Computed values

Q: What does r2SCAN+D4 give for Ho3O4Cl in C2/m (remark: 4f levels left out)?
A: The calculated least direct gap is 4.73 eV.

Task: estimate the GGA-PBE result for CrMn3P4 in Pm.
Answer: density 5.84 g/cm³, energy above competing phases 5 meV/atom, cohesive energy 4.32 eV/atom and states at Fermi level 0.50 per eV per atom

Task: estimate the r²SCAN result for KCuCoO3 in C2/c.
Answer: formation energy -1.17 eV/atom

In experiments on PdAl2Cl8 (P21/c), the volume is 28.45 Å³/atom (diffraction).
Q: What does r2SCAN+rVV10 give for PdAl2Cl8 in P21/c?
A: The volume is 26.7 Å³/atom.

Q: What does r²SCAN give for LiRuGe in P4/nmm?
A: The density is 6.05 g/cm³, the cohesive energy is 4.17 eV/atom and the states at Fermi level is 0.48 per eV per atom.

Q: What does a calculation of effective masses (r2SCAN on HSE06's structure, without spin-orbit coupling) give for CdSiN2 in I-42d?
A: The hole mass in the lightest direction is 1.04 mₑ, the hole mass in the heaviest direction is 1.38 mₑ, the holes' distance to the next band at their edge is 0.69 eV, the least vertical distance from the electrons' band to the next, near its edge, in r2SCAN is 1.41 eV and the holes' least distance to the next band, among the states near their edge is 0.31 eV.

Q: What does GGA-PBEsol give for In4PN3 in P-43m?
A: The bulk modulus is 110 GPa.

Task: estimate the Boltzmann equation in PET-OMAD (on a structure that the potential relaxed and DFT didn't) result for PtSnS in Pca2_1 (temperature: 300).
Answer: mean lattice thermal conductivity at 300 K by the Boltzmann equation in a learned potential 15.20 W/(m K), lattice thermal conductivity in its best direction at 300 K by the Boltzmann equation in a learned potential 16.20 W/(m K), lattice thermal conductivity in its worst direction at 300 K by the Boltzmann equation in a learned potential 13.7 W/(m K), ratio of the best direction's lattice thermal conductivity to the worst's at 300 K by the Boltzmann equation in a learned potential 1.18, mean lattice thermal conductivity with one isotope of each element at 300 K by the Boltzmann equation in a learned potential 15.90 W/(m K) and mean width of the phonons, as a share of their frequency, at 300 K by the Boltzmann equation in a learned potential 0.3 %

Q: What does r2SCAN+rVV10 give for KCl·H2O in Pmma?
A: The density is 1.70 g/cm³, the energy above competing phases is 29 meV/atom and the cohesive energy is 3.48 eV/atom.

Task: estimate the PBE+D3(BJ) result for a sheet of GaS in R-3m (3-layer-thick film).
Answer: cleavage energy 0.31 J/m2

Task: estimate the r²SCAN result for YWN3 in Ama2.
Answer: density 8.68 g/cm³, energy above competing phases 39 meV/atom and cohesive energy 6.46 eV/atom

Task: estimate the GGA-PBEsol result for ceria (CeO2) (biaxially strained by -1% in the (001) plane).
Answer: lowest optical phonon at the zone centre (negative if imaginary) 290.5 cm⁻¹